Computed values

MoO3 (Pc, monoclinic)
functional: DFT-HSE06
calculated electronic band gap: 3.3 eV
lab value: MoO3 (Pnma): band gap = 3.1 eV (n-type)

Sc5Pt2Au3PbSn2Bi2 (Imm2)
functional: DFT-HSE06
calculated electronic band gap: 0.4 eV

Al2Au2Se3Te (C2, monoclinic)
functional: DFT-HSE06
calculated electronic band gap: 1.9 eV

CrPSe3 (P21/m)
functional: DFT-HSE06
calculated electronic band gap: 0.9 eV

CoAgF4 (Cmmm, orthorhombic)
functional: DFT-HSE06
calculated electronic band gap: 2.1 eV

AlHgSe (P-6m2, hexagonal)
functional: r2SCAN+rVV10
calculated electronic band gap: 0.0 eV

Cs3PaTe8 (I-42m)
functional: DFT-HSE06
calculated electronic band gap: 1.6 eV

IrPTe (P2_1/c, monoclinic)
functional: DFT (LDA)
calculated electronic band gap: 0.6 eV

HfMg2O4 (C2/m, monoclinic)
functional: DFT-HSE06
calculated electronic band gap: 5.5 eV

NbCsB2O6 (Pmn2_1, orthorhombic), single point on the r2SCAN geometry
functional: evGW0
calculated electronic band gap: 6.2 eV

AlAgTe2 (I-42d, tetragonal)
functional: r2SCANh
calculated electronic band gap: 2.2 eV
lab value: band gap = 2.2 eV (chalcopyrite)

N (P-1, triclinic), under 1 GPa pressure
functional: HSE06+D3(BJ)
calculated electronic band gap: 8.5 eV
lab value: N2 (Pa-3): optical gap = 8.5 eV (film, 6 K, VUV absorption)

ScBr3 (R-3, rhombohedral), freestanding sheet, 3L
functional: rVV10
calculated electronic band gap: 2.8 eV
lab value: bulk ScBr3 (R-3): optical gap = 3.5 eV (p to d band edge, approximate, optical absorption)

Tc2AmO8 (P-3m1, trigonal)
functional: DFT-HSE06
calculated electronic band gap: 0.0 eV

InPdHo (P-62m, hexagonal)
functional: DFT-r2SCAN
remark: 4f levels left out
calculated electronic band gap: 0.0 eV

In3Sc2La (P4/mmm, tetragonal), (110)-oriented surface, 10.2 Å thin film
functional: DFT-HSE06
calculated electronic band gap: 0.0 eV